First-principles data

## rhombohedral PbCr3B4O12 (R32, #155)
HSE06 results
calculated least direct gap: 0.75 eV

## triclinic C16H14N2O3 (P-1, #2)
HSE06 results
calculated least direct gap: 3.64 eV
calculated band gap with spin-orbit coupling: 3.64 eV

## monoclinic lanthanum phosphate
rev-vdW-DF2 results
calculated least direct gap: 4.68 eV
experiment: band gap = 8.7 eV

## OI-TiO2 (Pbca)
HSE06+D3 results
calculated least direct gap: 3.90 eV
density: 4.95 g/cm³
energy above competing phases: 63 meV/atom
experiment: TiO2 (anatase, I41/amd): smallest direct gap = 3.5 eV; TiO2 (phase not stated): density = 4.26 g/cm³

## triclinic NbNp2Na3N6 (P-1, #2)
r2SCAN results
calculated least direct gap: 0.56 eV
calculated band gap with spin-orbit coupling: 0.41 eV

## ascharite (Mg2B2O6H2)
HSE06 results
calculated least direct gap: 7.49 eV
calculated band gap with spin-orbit coupling: 7.49 eV

## Rb6InP3 (P1)
HSE06 results
calculated least direct gap: 1.38 eV
calculated band gap with spin-orbit coupling: 1.34 eV

## MoOSeCl7 (P-1)
r²SCAN+U+rVV10 results
calculated least direct gap: 2.62 eV

## Sr2CaBi2 (Ibam)
HSE06 results
calculated least direct gap: 1.13 eV
calculated band gap with spin-orbit coupling: 0.58 eV
calculated least direct gap with spin-orbit coupling: 0.80 eV

## monoclinic ScSe2 (C2/m, #12)
HSE06 results
calculated least direct gap: 1.70 eV

## monoclinic PtPb2F8 (C2/m, #12)
HSE06 results
calculated least direct gap: 3.58 eV
calculated band gap with spin-orbit coupling: 3.37 eV
calculated least direct gap with spin-orbit coupling: 3.63 eV

## triclinic PdSeICl (P-1, #2)
HSE06 results
calculated least direct gap: 1.55 eV
calculated band gap with spin-orbit coupling: 1.36 eV
calculated least direct gap with spin-orbit coupling: 1.56 eV

## orthorhombic BaH4S3 (Pmc2_1, #26)
HSE06 results
calculated least direct gap: 4.86 eV
calculated band gap with spin-orbit coupling: 4.84 eV

## C18H8CuF4N2O4 (P-1)
HSE06 results
calculated least direct gap: 3.79 eV

## cubic AlIn5Cl8 (F-43m, #216)
r²SCAN+rVV10 results
calculated least direct gap: 3.47 eV

## cubic Li8TeCl6 (Fm-3m, #225)
HSE06 results
calculated least direct gap: 2.22 eV
calculated band gap with spin-orbit coupling: 2.01 eV

## tetragonal TiPb2O4 (P4_2/mbc, #135)
HSE06 results
calculated least direct gap: 2.86 eV
calculated band gap with spin-orbit coupling: 2.64 eV
density: 7.67 g/cm³
energy above competing phases: 12 meV/atom

## Fe4B6O13 (Cm)
r²SCAN+U results
calculated least direct gap: 2.59 eV

## rhombohedral TlNa2CsCl6 (R3, #146)
HSE06 results
calculated least direct gap: 3.41 eV
calculated band gap with spin-orbit coupling: 3.36 eV
calculated least direct gap with spin-orbit coupling: 3.37 eV

## Mg3B7O13F boracite
HSE06 results
calculated least direct gap: 7.06 eV
calculated band gap with spin-orbit coupling: 7.06 eV

## orthorhombic PuPaRbO6 (Imma, #74)
HSE06 results
calculated least direct gap: 2.31 eV

## orthorhombic CdYCsSe3 (Cmcm, #63)
HSE06 results
calculated least direct gap: 3.14 eV
calculated band gap with spin-orbit coupling: 3.02 eV
calculated least direct gap with spin-orbit coupling: 3.02 eV
experiment: optical gap = 2.54 eV (for light along the 11.1 Å axis, at an unstated temperature, by optical absorption, on a single crystal)

## KAl2GeAs (P21/c)
HSE06 results
calculated least direct gap: 0.98 eV

## orthorhombic HgBaS2 (Pmc2_1, #26), at the r2SCAN+rVV10 geometry
B3LYP results
calculated least direct gap: 2.36 eV

## tetragonal tellurium tetraiodide (TeI4) (I4_1/amd, #141), at the r2SCAN+rVV10 geometry
HSE06 results
calculated least direct gap: 2.27 eV

## hexagonal Ta2BeO4 (P6_3/mmc, #194)
HSE06 results
calculated least direct gap: 2.79 eV
calculated band gap with spin-orbit coupling: 2.55 eV
density: 9.97 g/cm³
energy above competing phases: 160 meV/atom

## K2Cu2SeS (Amm2)
HSE06 results
calculated least direct gap: 2.63 eV
calculated band gap with spin-orbit coupling: 2.54 eV

## AgPH2Se4 (P1)
HSE06 results
calculated least direct gap: 2.65 eV
calculated band gap with spin-orbit coupling: 2.45 eV

## tetragonal lithium boron nitride (Li3BN2) (P4_2/mnm, #136)
HSE06 results
calculated least direct gap: 5.24 eV
calculated band gap with spin-orbit coupling: 4.67 eV

## monoclinic NiZnNa2O4 (P2/c, #13)
r²SCANh results
calculated least direct gap: 2.30 eV
density: 4.90 g/cm³
energy above competing phases: -12 meV/atom

## cubic SnZr3O8 (P-43m, #215)
HSE06 results
calculated least direct gap: 5.83 eV
calculated band gap with spin-orbit coupling: 5.77 eV

## orthorhombic NiGeS (Pca2_1, #29)
r2SCAN results
calculated least direct gap: 0.30 eV